When the Sm2O2S(01-11)/SrNb6O16(010) interface is calculated with r2SCAN+rVV10, the work of separation per unit area is 1.36 J m-2, the minimum interfacial distance is 1.97 Å and the interfacial dipole shift is -0.930 eV.

We ran DFT-HSE06 on LaScMgGe2 (No. 119) and found that its calculated band-gap energy is 0.0 eV.

We ran DFT-r2SCAN on TlCoNpS3 (No. 63) and found that its me* along a is 2.2 m_0 and its effective electron mass in the c direction is 2.7 m_0.

We ran DFT-r2SCAN on Hf2Pd2Ag (No. 127) (remark: metallic, and in good metals electrons carry most of the heat) and found that its Pugh ratio (K/G) is 3.05, its longitudinal wave velocity is 4.13 km/s, its transverse speed of sound is 1.97 km/s, its vm is 2.22 km/s, its Debye temperature is 250 K and its minimum lattice contribution to the thermal conductivity is 0.65 W/m-K.

We ran DFT-r2SCAN on Si vacancy in ZrSiO4 (I41/amd) (remark: v_Si can rearrange into a lower defect) and found that its metastable (3−/2−) triple acceptor level above the valence band is 1.81 eV and its metastable (4−/3−) transition level above the valence band is 1.98 eV.

When Ti2Be17 (P63/mmc) is calculated with DFT-r2SCAN, the Ti 3d PDOS at EF (states/eV/Ti atom) is 0.69.

We ran r2SCAN+rVV10 on Fe2NbTe3 (No. 11) and found that its calculated band-gap energy is 0.0 eV.

We ran r2SCAN+rVV10 on ScSnSbS5 (P21/m) and found that its calculated band-gap energy is 1.1 eV.

We ran DFT-r2SCAN on ordered In0.6Al0.4P0.4Sb0.6 (No. 160) (uniaxial [1-100] strain of +1.5%) and found that its frequency of the lowest Γ-point optical mode (negative values denote imaginary frequencies) is 27.90 cm-1.

We ran DFT-r2SCAN on SrMgPdGa2 (No. 44) and found that its ε1 at 633 nm is -6.7 and its imaginary relative permittivity (2nk) at 633 nm is 18.

When Cu3MoCl9 (No. 9) is calculated with r2SCAN+rVV10, the spin polarization ratio at the Fermi level is 100 %.

Experiment gives K2H2P2O6·2H2O (P21/c) a volume of 11.71 Å³/atom (100 K, diffraction). When K2H2P2O6·2H2O (No. 14) is calculated with DFT-r2SCAN, the cell volume per atom is 12 A^3/atom.

When Ra3ZnO4 (No. 167) is calculated with DFT-r2SCAN, the lattice thermal conductivity along the a axis at 300 K from the Boltzmann transport equation with r2SCAN is 1.55 W/m-K, the phonon thermal conductivity along b at 300 K from r²SCAN Boltzmann transport calculations is 1.55 W/m-K, the lattice thermal conductivity κL in the c direction at 300 K from the phonon BTE with the r2SCAN functional is 1.53 W/m-K, the phonon mean-free-path at a normalised accumulated thermal conductivity of 0.5 at 300 K (Peierls–Boltzmann equation, r²SCAN) is 12.4 nm, the Tr(κL)/3 of the isotopically pure material at 300 K (BTE, r2SCAN functional) is 1.54 W/m-K and the fractional four-phonon contribution to the inverse lifetime of heat-carrying phonons at 300 K from Boltzmann transport theory at the r2SCAN level is 11.4 %.

We ran DFT-HSE06 on AuGa (No. 62) (remark: doubtful: it relaxed to a cell whose proportions differ from the given one's by over 8%) and found that its frequency of the lowest Γ-point optical mode (negative values denote imaginary frequencies) is 33.76 cm-1.

When yttrium orthoniobate (No. 141) (evaluated at temperature T = 300 K) is calculated with DFT-r2SCAN, the lattice thermal conductivity is 3.4 W/m-K, the lattice contribution to thermal conductivity in the isotopically pure limit is 3.4 W/m-K, the lattice thermal conductivity of a polycrystal with 100 nm grains is 2.9 W/m-K, the lattice thermal diffusivity is 1.5 mm²/s, the volumetric heat capacity at constant volume is 2.20 MJ/(m³ K) and the heat-capacity-weighted phonon–phonon linewidth in per cent of frequency is 4.4.

We ran r2SCAN+D4 on PrTeSe2 (No. 63) and found that its sliding barrier ΔE_slide is 2.76 meV/Å^2 and its interlayer sliding barrier (at the harder gap if there are two) is 2.76 meV/Å^2.